{"compound": "W₄CuAgAl₆", "space_group": "C2/m", "method": "r2SCAN+rVV10", "V/N [A^3/atom]": 15}
{"compound": "Y₂Zn₂Si₃", "space_group": "Cmcm", "method": "r2SCAN", "V/N [A^3/atom]": 18}
{"compound": "C₆H₁₅N₃O₇", "space_group": "P2₁", "system": "1.5 GPa", "method": "PET-OMat-S+D3(BJ) (machine-learned potential)", "V/N [A^3/atom]": 8, "experiment": "C6H15N3O7 (P21) at ambient pressure: volume = 8.63 Å³/atom (98 K, diffraction)"}
{"compound": "CaY₂O₂", "space_group": "I4/mmm", "method": "r2SCAN+rVV10", "V/N [A^3/atom]": 26}
{"compound": "YMoAlC", "space_group": "F-43m", "method": "r2SCAN", "V/N [A^3/atom]": 17}
{"compound": "Sc₄As₃Se", "space_group": "Pm3̄m", "method": "HSE06", "V/N [A^3/atom]": 20}
{"compound": "Cr3Si-type Nb₃Pt", "method": "PET-OMAD-S (machine-learned potential)", "V/N [A^3/atom]": 17, "experiment": "volume = 17.13 Å³/atom (diffraction)"}
{"compound": "MgAl3Si4", "space_group": "Im-3m", "method": "r2SCAN", "V/N [A^3/atom]": 16}
{"compound": "AlSb₂Te₂Cl₄", "space_group": "P1̄", "method": "r2SCAN+rVV10", "V/N [A^3/atom]": 31}
{"compound": "PON9", "space_group": "P21/c", "method": "HSE06+D3", "V/N [A^3/atom]": 14, "experiment": "volume = 14.06 Å³/atom (140 K, diffraction)"}
{"compound": "MgBi", "space_group": "P6₃/mmc", "method": "r2SCAN", "V/N [A^3/atom]": 28}
{"compound": "Sr3MgIrO6", "space_group": "R-3c", "method": "r2SCAN", "V/N [A^3/atom]": 14}